cubic LaCrCl6 (Fm-3m, #225) | optPBE-vdW | total magnetic moment per atom: 0.4 μB/atom
CaPd6Au2 (P42/mnm) | r2SCAN | mean net atomic charge of Ca from Bader analysis: 1.34 e | mean net atomic charge of Pd from Bader analysis: -0.10 e | mean net atomic charge of Au from Bader analysis: -0.36 e
orthorhombic NiFeTa4O12 (Cmmm, #65) | r2SCAN+U | calculated band gap Eg: 2.0 eV
orthorhombic dicalcium germanide, Ge vacancy, growth conditions giving the lowest defect formation energy | r2SCAN with HSE06 band edges (remark: further charges may be stable) | formation energy in the +3 charge state with the Fermi level at the valence band maximum: 0.40 eV | formation energy in the +2 charge state with the Fermi level at the valence band maximum: 0.03 eV | formation energy in the +1 charge state with the Fermi level at the valence band maximum: 0.38 eV | formation energy in the 0 charge state with the Fermi level at the valence band maximum: 0.96 eV
Ra2PbSe3 (Immm) | r2SCAN+rVV10 | average volume per atom: 36 Å³ per atom
amorphous Si28.1Mg7.9O64 | r2SCAN with HSE06's shift (remark: a learned potential made the glass) | calculated Tauc-plot optical bandgap: 6.513 eV | index of refraction at 633 nm: 1.490
triclinic Ac5W2O12 (P1, #1) | r2SCAN+U | oxygen 2p occupation number per atom: 4.7 | mean energy of the filled oxygen 2p states measured from the valence band edge: -3.74 eV
CuAl2Se3I (Cm) | r2SCAN+rVV10 | electron effective mass along the b axis: 0.18 m_e | electron m* at 4° relative to the a–b plane normal: 0.27 m_e | me* at 4° from a: 0.35 m_e
rhombohedral Cs8SI3Cl3 (R-3m, #166) | r2SCAN+rVV10 | chlorine 3p occupation number per atom: 5.8 | mean energy of the filled chlorine 3p states measured from the valence band edge: -2.91 eV
rhombohedral AuCoO2 (R-3m, #166) | HSE06 | average volume per atom: 11 Å³ per atom
hexagonal NaLiO (P6_3/mmc, #194), (0001) slab | r2SCAN | E_vac − E_VBM: 2.3 eV
monoclinic In3Sn2Bi (P2_1/m, #11) | HSE06 | calculated band gap Eg: 0.0 eV
orthorhombic cadmium stannate | r2SCAN | bulk modulus B: 156 GPa
rhombohedral Na4Pa3TaN8 (R-3m, #166) | r2SCAN | average volume per atom: 15 Å³ per atom
amorphous In2O3, Mo on the In site, site-averaged | HSE06 (remark: this method missed its lab check; a learned potential made the glass) | Et − EV, vertical transition +2 → +3: 0.83 eV | unrelaxed charge transition level, energy below E_CBM, +2 → +3 in the +2 geometry: 1.29 eV | Et − EV, vertical transition +1 → +2: 1.57 eV | unrelaxed charge transition level, energy below E_CBM, +1 → +2 in the +1 geometry: 0.53 eV
hexagonal Y6NiIn2 (P-62m, #189) | r2SCAN | E_f: -0.4 eV atom⁻¹
monoclinic CuSi2N3 (Cc, #9), (010) slab | r2SCAN | surface energy σ: 2.1 J m-2
rhombohedral Hf2AlN (R-3m, #166) | SevenNet-0 (machine-learned potential) | elastic tensor component C44: 48.13 GPa | Poisson's ratio νH in the Hill approximation: 0.351 | longitudinal wave speed cL in a polycrystal: 4.628 km/s | polycrystalline shear wave velocity: 2.219 km/s | θD^el: 295.3 K
orthorhombic CoGa2TeO8 (Cmmm, #65) | r2SCAN+U | Curie–Weiss temperature: -21 K
tetragonal NaCeO2 (I4_1/amd, #141) | r2SCAN+U | principal component of the electric field gradient at the sodium site: 2.13 ×10²¹ V/m² | asymmetry parameter of the electric field gradient at Na: 0.00 | size of the Na NMR quadrupolar coupling CQ: 5.35 MHz | maximum sodium nuclear quadrupole resonance (NQR) frequency: 2.67 MHz | principal component of the electric field gradient at the oxygen site: -1.82 ×10²¹ V/m² | asymmetry parameter of the electric field gradient at O: 0.76
monoclinic RhSnS3 (P2_1/m, #11) | r2SCAN+rVV10 | elastic stiffness constant C44: 12.3 GPa | elastic stiffness constant C55: 13.8 GPa | elastic stiffness constant C66: 43.0 GPa | elastic stiffness constant C15: -0.5 GPa | elastic stiffness constant C25: 1.5 GPa | elastic stiffness constant C35: 0.2 GPa
amorphous Si20Al12.2Ca4.8O63 | r2SCAN+rVV10 (remark: a learned potential made the glass; the cells have voids) | 300 K min. thermal conductivity (Cahill-Pohl): 1.1 W/(m K) | high-temperature k_min from the Cahill model: 1.2 W/(m K) | longitudinal speed of sound: 5.88 km/s | transverse sound velocity vt: 3.48 km/s
monoclinic Mg2CdZnTe4 (Cm, #8), uniaxially strained by -1% along [001] | PBEsol | hole effective mass (harmonic mean over directions): 0.325 m_e
tetragonal Pt2RhSn (P4/mmm, #123) | r2SCAN | plasma energy: 3.35 eV | r.m.s. Fermi speed: 3.21 ×10⁵ m/s | interconnect figure of merit ρλ: 14.9 ×10⁻¹⁶ Ω m² | ħω_p,min: 3.20 eV | largest principal value of ωp: 3.63 eV | resistivity scaling figure of merit ρλ for the best axis: 12.8 ×10⁻¹⁶ Ω m²
tetragonal CaCuGaGe2 (I-4m2, #119) | r2SCAN | principal component of the electric field gradient at the calcium site: 0.56 ×10²¹ V/m² | asymmetry parameter of the electric field gradient at Ca: 0.00 | size of the Ca NMR quadrupolar coupling CQ: 0.557 MHz | maximum calcium nuclear quadrupole resonance (NQR) frequency: 0.119 MHz | principal component of the electric field gradient at the copper site: -2.10 ×10²¹ V/m² | asymmetry parameter of the electric field gradient at Cu: 0.00
cubic Ca3SnTe4 (Pm-3m, #221) | HSE06 | calculated direct gap Eg^dir: 0.70 eV
Ba3CaSe4 (Cmmm) | r2SCAN+rVV10 | average volume per atom: 34 Å³ per atom
monoclinic TeSe3O12 (P2, #3), [001]–[010] shear strain: +4.5% | PBEsol | lowest zone-centre optic mode frequency (negative when imaginary): 63.52 cm-1
monoclinic ScNbS4 (C2/m, #12) | r2SCAN with spin–orbit coupling (remark: The undoped crystal's own electrons and holes change the coefficient by 10 μV/K or more up to 10²⁰ per cm³ at 300 K, up to 10²⁰ at 600 K and up to 10²⁰ at 900 K, and the second set's often at heavier doping and lower temperature too. Those values, of which some even have their sign reversed, hang on the gap, and on giving electrons and holes the same relaxation time. r2SCAN usually makes a gap too narrow. HSE06 gives these bands a gap of 0.32 eV) | conductivity-to-relaxation-time ratio (undoped, most conductive direction, 300 K): 3.9 ×10¹⁸ per Ω m s | conductivity-to-relaxation-time ratio (undoped, most conductive direction, 600 K): 12 ×10¹⁸ per Ω m s | conductivity-to-relaxation-time ratio (undoped, most conductive direction, 900 K): 24 ×10¹⁸ per Ω m s | second-largest eigenvalue of the σ/τ tensor at zero doping and 300 K: 2.7 ×10¹⁸ per Ω m s | second-largest eigenvalue of the σ/τ tensor at zero doping and 600 K: 7.3 ×10¹⁸ per Ω m s | second-largest eigenvalue of the σ/τ tensor at zero doping and 900 K: 12 ×10¹⁸ per Ω m s
rhombohedral CsRbPtH2 (R3m, #160), H vacancy, site 3a: 0 0 0.83 | r2SCAN+rVV10 with HSE06 band edges | donor level (0/+) above Ev: 1.23 eV | donor level (0/+) below Ec: 2.00 eV | acceptor level (-/0) above Ev: 2.96 eV | acceptor level (-/0) below Ec: 0.27 eV
orthorhombic Sr2NiTeO6 (Immm, #71), parallel spin alignment | PBEsol+U | maximum spin magnetic moment on a single atom: 1.823 μ_B
Rb2ZnCl4 (I4/mmm) | PET-MAD-S 1.6 (machine-learned potential) | average volume per atom: 28 Å³ per atom [measured: Rb2ZnCl4 (Pnma): volume = 30.21 Å³/atom (diffraction)]